Q: What does PBEsol give for cubic NaNbO3 [Fd-3m] (compare: structure)?
A: The volume V from the PBE functional revised for solids (PBEsol) is 14.04 Å3/atom and the PBEsol formation energy is -2.451 eV per atom.
Experimentally, NaNbO3 (Pbcm) has a volume of 11.89 Å³/atom (diffraction) and a formation enthalpy of -1315.9 kJ/mol, or -2.7277 eV/atom (298 K).